Within DFT (r2SCAN), Sr6MgRu2O12 in C2/m (at 300 K) is found to have a lattice thermal conductivity of 3.4 W/(m K), an isotopically pure lattice thermal conductivity of 3.4 W/(m K), a lattice thermal conductivity in 100 nm grains of 2.5 W/(m K), a lattice thermal diffusivity of 1.4 mm²/s, an isochoric heat capacity of 2.46 MJ/(m³ K) and a heat capacity weighted anharmonic linewidth percent of frequency of 3.0. NiTi3V2(PO4)6 in R3 (at 300 K) was studied in r2SCAN+U, where its lattice thermal conductivity equals 4.0 W/(m K), its isotopically pure lattice thermal conductivity equals 4.0 W/(m K), its lattice thermal conductivity in 100 nm grains equals 2.8 W/(m K), its lattice thermal diffusivity equals 1.8 mm²/s, its isochoric heat capacity equals 2.23 MJ/(m³ K) and its heat capacity weighted anharmonic linewidth percent of frequency equals 2.1. Within r2SCAN+rVV10, Rb6OTe2 in P-3m1 (at 300 K) is found to have a lattice thermal conductivity of 0.64 W/(m K), an isotopically pure lattice thermal conductivity of 0.64 W/(m K), a lattice thermal conductivity in 100 nm grains of 0.55 W/(m K), a lattice thermal diffusivity of 0.57 mm²/s, an isochoric heat capacity of 1.12 MJ/(m³ K) and a heat capacity weighted anharmonic linewidth percent of frequency of 4.4. Within DFT (r2SCAN), CaIn2P2 in P63/mmc (at 600 K) is found to have a lattice thermal conductivity of 2.8 W/(m K), an isotopically pure lattice thermal conductivity of 2.9 W/(m K), a lattice thermal conductivity in 100 nm grains of 1.9 W/(m K), a lattice thermal diffusivity of 1.7 mm²/s, an isochoric heat capacity of 1.64 MJ/(m³ K) and a heat capacity weighted anharmonic linewidth percent of frequency of 3.4. Within DFT (r2SCAN), Mg3WN4 in Pmn21 (at 600 K) is found to have a lattice thermal conductivity of 17 W/(m K), an isotopically pure lattice thermal conductivity of 17 W/(m K), a lattice thermal conductivity in 100 nm grains of 9.1 W/(m K), a lattice thermal diffusivity of 5.7 mm²/s, an isochoric heat capacity of 2.91 MJ/(m³ K) and a heat capacity weighted anharmonic linewidth percent of frequency of 1.6. triclinic Ca2P2O7·2H2O (at 300 K) was studied in DFT (r2SCAN), where its lattice thermal conductivity equals 2.2 W/(m K), its isotopically pure lattice thermal conductivity equals 2.2 W/(m K), its lattice thermal conductivity in 100 nm grains equals 1.9 W/(m K), its lattice thermal diffusivity equals 0.99 mm²/s and its isochoric heat capacity equals 2.20 MJ/(m³ K). Pt2SnS6 in C2/m (at 600 K) was studied in r2SCAN+rVV10, where its lattice thermal conductivity (a) equals 1.6 W/(m K), its lattice thermal conductivity (b) equals 26 W/(m K) and its lattice thermal conductivity (c) equals 13 W/(m K). Experimentally, ZnIn2Te4 (I-4) has a thermal conductivity of 2.1 W/(m K) (300 K). Within r2SCAN+rVV10, defect chalcopyrite ZnIn2Te4 (at 300 K) is found to have a lattice thermal conductivity (a) of 3.6 W/(m K), a lattice thermal conductivity (b) of 3.6 W/(m K) and a lattice thermal conductivity (c) of 3.4 W/(m K).